Computed values

Calculations on SrGaSiH (P3m1) with DFT (r2SCAN) yield a cell volume per atom of 18.7 Å³/atom. In the lab, it shows a volume of 19.00 Å³/atom (diffraction).

With r²SCAN+rVV10, we obtain for monoclinic CdF2·2H2O (C2/m) an enthalpy of formation of -1.53 eV per atom.

With r²SCAN+U, we obtain for CoPt2O6 (P-31m) an ε1 at 633 nm of 5.4 and a dielectric loss factor ε″ at 633 nm wavelength of 2.4.

With rVV10, we obtain for SnAsS3 (R-3) a mh* (harmonic average over directions) of 0.750 m0, a G_VRH of 7.71 GPa, a VRH-averaged elastic modulus E of 21.05 GPa, a single-crystal elastic constant C11 of 46.96 GPa, a single-crystal elastic constant C12 of 32.90 GPa and a single-crystal elastic constant C13 of 15.82 GPa.